Simulation summary

At the r²SCAN level, In12GaSn3 in P4/mmm shows an unscreened Drude ħω_p of 8.74 eV, a smallest eigenvalue of the unscreened plasma frequency tensor of 7.97 eV, a lowest volume plasmon energy Ep of 11.57 eV, a LSPR quality factor −ε′/ε″ (λ = 633 nm) of 2.0, a solar absorptance at zero transmittance of 12 % and a daylight transmittance of a 10 nm film of 13 %.
According to r2SCAN+rVV10, α-ThCl4 has a C11 of 48.0 GPa, a C12 of 9.5 GPa, a C13 of 25.3 GPa, a C33 of 93.3 GPa, a C44 of 18.5 GPa and a C66 of 4.8 GPa.
At the GGA-PBEsol level, In4Ga3P2As5 in No. 160 shows a minimum optical phonon frequency ω_min at the Γ point (imaginary modes negative) of 27.88 cm^-1, a mean κ_lat (T = 300 K) of 12.35 W/(m K), a phonon thermal conductivity κph in the plane normal to c at 300 K of 13.22 W/(m K), a phonon thermal conductivity along the c-axis at 300 K of 10.62 W/(m K) and an average lattice thermal conductivity of the isotopically pure crystal at 300 K of 12.42 W/(m K).
At the PET-OMat-S (machine-learned potential) level, Li2CdGeTe4 in No. 121 shows an E_f of -0.52 eV atom⁻¹.
According to HSE06, W2SO5 in P4mm (+1.5% biaxial strain in the (110) plane) has a lattice constant a of 5.207 Å, a theoretical density of 5.038 g/cm³, an avg. NN distance rNN of 1.866 Å, a maximum first-shell bond length around tungsten of 2.102 Å and a strain component in the direction normal to (110) of 0.143 %.
According to r²SCAN, YNi5Ge2 in No. 71 has a real part of the dielectric constant at a wavelength of 633 nm of -7.4 and an imaginary part of the dielectric constant at a wavelength of 633 nm of 16.
According to the study of doping limits (r2SCAN+rVV10, against HSE06's band edges), Ba2As2S5 in No. 29 has an n-type pinning energy below the CBM of 0.15 eV, a p-type doping limit relative to the valence band maximum of -0.15 eV and a min(n-type doping limit below CBM, p-type doping limit above VBM) of -0.15 eV.
At the r²SCAN level, CsCuF6 in No. 166 shows a ⟨V_Bader⟩(Cs) of 34.0 Å3, a ⟨V_Bader⟩(Cu) of 5.8 Å3 and a ⟨V_Bader⟩(F) of 15.9 Å3.
According to r²SCAN, TiPt7Ge2 in I4/mmm has a modulus of rigidity of 72.5 GPa, a Young's modulus of 195 GPa, a Poisson's ratio σ of 0.35, a theoretical density of 16.2 g/cm³, a B of 213 GPa and a universal anisotropic index of 0.70.
At the HSE06 level, AgCu2PS4 in No. 31 (-1.6% biaxial strain parallel to (001)) shows a calculated band gap of 2.43 eV.
At the r2SCAN+rVV10 with HSE06 band edges level, an AlN(0001)A/HfS2(0001) heterostructure shows a valence-band edge of AlN above that of HfS2 of -2.63 eV and a conduction-band edge of AlN above that of HfS2 of 1.17 eV.
According to HSE06, the (1 0 -1) face of CsNdP4O12 in No. 4 (top layer a half-occupied layer of O, then 2 O, a half-occupied layer of O and NdP, from the bulk band edges) (remark: 4f levels left out) has a surface EA of 1.90 eV.
At the r2SCAN+rVV10 level, Cs4TcSiS6 in No. 1 shows a mh* (4° from b) of 15 m0 and a hole mass mh at 2 degrees from [10−1] of 25 m0.
At the HSE06 level, YAlSn in P-6m2 (on the lattice of LaAlSn) (remark: without LO-TO splitting) shows a maximum zone-center phonon frequency (no LO-TO splitting) of 309 cm^-1.
At the LDA level, NbW4Co5 in P4/mmm shows an E_f of 0.13 eV atom⁻¹.
At the HSE06 level, Rb2O2 in No. 71 shows a calculated Eg (direct) of 3.47 eV and a calculated SOC-corrected band gap of 3.39 eV.
At the r²SCAN level, Ba2PtZrO6 in No. 225 shows a max. polar LO freq. of 719 cm^-1.
At the G₀W₀@r2SCAN (with r2SCAN's spin-orbit coupling added) level, ZnGaON in No. 160 shows a calculated lowest direct energy gap at the G0W0 level including spin–orbit interaction of 2.84 eV and a calculated Eg,dir − Eg (G0W0+SOC) of 0.00 eV.
At the HSE06 level, NiZn2In in No. 194 (with the lattice vectors of NiZn2Al) shows a calculated band gap of 0.00 eV.
According to MACE-MPA-0 (machine-learned potential), the (10-10) face of Mg3La3Au2In in No. 189 (film 13.1 angstroms in thickness) has a specific surface energy of 0.84 J/m².
According to r²SCAN, the (3 0 1) face of MgIn8 in No. 139 (top layer MgIn8, then MgIn8) has an E_vac − EF of 3.88 eV.
According to AM05, cubic Laves phase Au2Pb (-1.5% biaxial strain parallel to (001)) has a volume per atom of 20.7 Å3/atom. Measurements on unstrained Au2Pb (Fd-3m) find a volume of 20.75 Å³/atom (diffraction).
According to r2SCAN + SOC, C20H24N8O6S6 in No. 2 has a VB spin splitting of 0.00 meV, a spin-splitting coefficient αVB of 0.00 eV Å, a magnitude of the conduction-band spin splitting of 0.00 meV and a conduction band spin splitting parameter αc of 0.00 eV Å.
According to r²SCAN, LaRhCuSn2 in No. 129 has a mean atoms-in-molecules (AIM) charge on La of 1.58 e, a mean atoms-in-molecules (AIM) charge on Rh of -1.16 e, a mean atoms-in-molecules (AIM) charge on Cu of -0.37 e and a mean atoms-in-molecules (AIM) charge on Sn of -0.02 e.